Simulation summary

At the r2SCAN+rVV10 level, CsMgPS4 in P21/m shows a nearest neighbours (P–S) of 2.02 Å, a nearest neighbours (Mg–S) of 2.53 Å and a nearest neighbours (Cs–S) of 3.33 Å.
At the HSE06 level, Ba2RhP in R3m shows a calculated band gap of 0.00 eV.
According to r2SCAN+rVV10 with HSE06 band edges, tetragonal NbP(103)/tetragonal PrSF(001) (remark: this method failed a lab check: a barrier's change between two metals on one substrate; 4f levels left out) has an electron barrier of -0.08 eV and a hole barrier of 2.16 eV.
According to r2SCAN+rVV10, Ni2SbP in P-3m1 has a net magnetic moment of 0.00 μB/atom.
At the r2SCAN+rVV10 level, KAs4O6I in P6/mmm shows an energy above hull of 0.0 meV/atom, a cohesive energy of 4.05 eV/atom, a density of 4.29 g/cm³ and a formation energy with spin-orbit coupling of -1.400 eV/atom.
According to r2SCAN+rVV10, C12H18N2O2 in P21/c has a hole mass (along b) of 5.4 m_e, a hole mass (at 3° from c) of 6.5 m_e and a hole mass (at 3° from the normal to the bc plane) of 17 m_e.
According to HSE06, Hf3C2N in P-3m1 has a volume of 12.2 Å³/atom.
At the r²SCAN level, corundum-type V2O3 in R-3c shows a formation energy of -2.65 eV/atom. Experiment gives V2O3 (R-3c) a formation enthalpy of -1210 kJ/mol (298 K).
At the r²SCAN level, the ScAu (100) surface in Pm-3m (top layer Au, then Sc) shows a work function of 4.52 eV.
At the r2SCAN+rVV10 level, RbAuPo in P63/mmc shows a density of 7.77 g/cm³, an energy above competing phases of -3 meV/atom, a cohesive energy of 2.97 eV/atom and a states at Fermi level of 0.05 per eV per atom.
According to optB86b-vdW, Ca2LuPt7P3 in I-4m2 (remark: doubtful: it includes the strain energy of another functional's geometry) has a formation energy of -1.06 eV/atom.
At the r²SCAN level, BaSb2B4O12 in C2/c (calculated at 300 K) shows a median speed (heat carriers along the best direction) of 2.1 km/s and a median lifetime (heat carriers along the best direction) of 11 ps.
According to PBEsol, Sr4Sb2O in I4mm has a mean electron effective mass of 0.20 m_e.
At the r²SCAN level, Y2CuSn in Amm2 shows a field gradient Vzz (Cu) of 2.20 ×10²¹ V/m², a field gradient's asymmetry (Cu) of 0.69, a quadrupole coupling size (Cu) of 11.7 MHz, a highest NQR line (Cu) of 6.31 MHz, a field gradient Vzz (Sn) of -5.00 ×10²¹ V/m² and a field gradient's asymmetry (Sn) of 0.37.
According to r²SCAN, CaLa2Sc2In5 in P4/mbm has a calculated band gap of 0.00 eV.
At the r2SCAN+rVV10 level, Cs5S2F in C2/c shows a field gradient Vzz (S) of 1.18 ×10²¹ V/m², a field gradient's asymmetry (S) of 0.40, a quadrupole coupling size (S) of 1.98 MHz, a highest NQR line (S) of 1.02 MHz, a field gradient Vzz (F) of 0.63 ×10²¹ V/m² and a field gradient's asymmetry (F) of 0.46.
At the r²SCAN level, Ca3RuGa3 in C2/m shows a states at the Fermi level of 0.57 per eV per atom.
According to r²SCAN, Ba2MgRh4Sn3 in P-4m2 has a mean Bader charge (Ba) of 1.25 e, a mean Bader charge (Mg) of 1.49 e, a mean Bader charge (Rh) of -1.09 e and a mean Bader charge (Sn) of 0.12 e.
According to r2SCAN+rVV10, Hf25.2Ta5.6Al2O67.3 glass (remark: a learned potential made the glass) has a mean Born charge (Al) of 3.12 e, a mean Born charge (Hf) of 5.00 e, a mean Born charge (O) of -2.45 e and a mean Born charge (Ta) of 5.78 e.
At the r2SCAN+rVV10 level, RbKIn2Cl4 in P2/m shows an energy above hull of 100 meV/atom, a cohesive energy of 3.13 eV/atom and a density of 3.18 g/cm³.
At the PBEsol level, CuAl2-type Zr2Ni shows a bulk modulus of 130 GPa. In the lab, it shows a bulk modulus of 119 GPa (CuAl2 (C16) type, extrapolated to 0 K).
At the PBEsol level, NiAs-type BaO in P63/mmc (biaxially strained by +1% in the (10-10) plane) shows a calculated smallest direct gap of 2.444 eV. As measured, unstrained BaO (NaCl type, Fm-3m) has a smallest direct gap of 3.98 eV (single crystal, 2 K, direct gap at X point).
At the r²SCAN level, K2(SH)(SeH) in Pm shows an energy above hull of 3 meV/atom, a cohesive energy of 2.84 eV/atom and a density of 2.16 g/cm³.
According to r2SCAN+rVV10, MnSbSe4 in P2/m has a rms displacement at 298 K (Mn, a) of 0.120 Å, a rms displacement at 298 K (Mn, b) of 0.090 Å, a rms displacement at 298 K (Mn, c) of 0.086 Å, a rms displacement at 298 K (Sb, a) of 0.134 Å, a rms displacement at 298 K (Sb, b) of 0.088 Å and a rms displacement at 298 K (Sb, c) of 0.091 Å.
At the HSE06 level, LaCoH5 in Immm (8 GPa) shows a calculated band gap of 0.00 eV.
At the r²SCAN level, Co6Ge2C in P4/mmm shows a mean Bader basin volume (Co) of 10.4 Å³, a mean Bader basin volume (Ge) of 13.9 Å³ and a mean Bader basin volume (C) of 7.3 Å³.
At the HSE06 level, Ga2Se2S in Cm shows a mean distance from S to its 2 nearest neighbours of 2.330 Å and a mean distance from Se to its 2 nearest neighbours of 2.390 Å.
According to HSE06 + spin-orbit coupling, Sb2OSeS in C2/m has a undoped Seebeck coefficient (best conducting, 900 K) of -782 μV/K, a undoped Seebeck coefficient (second, 900 K) of 149 μV/K and a undoped Seebeck coefficient (third, 900 K) of 900 μV/K.
According to rVV10, CaGe3S4 in Pm (+2.4% biaxial strain in the (010) plane, other dimensions held) (remark: without LO-TO splitting) has a highest zone-center phonon frequency of 259 cm-1.
At the r2SCAN with HSE06 band edges level, the ZrAg/Ge(001) interface (remark: this method failed its lab check) shows an electron barrier of 0.51 eV and a hole barrier of 0.14 eV.
At the r2SCAN+rVV10 level, Sr5Sb3 in P63/mcm shows a net spin moment (with spin-orbit coupling) of 0.96 μB per formula unit.
According to rigid-ion Morse (force field), ilmenite-type ZnSiO3 in R-3 (under uniaxial strain of -1.5% in the [1-100] direction) has a volume of 9.0 Å³/atom. As measured, unstrained ZnSiO3 (C2/c) has a volume of 11.05 Å³/atom (diffraction).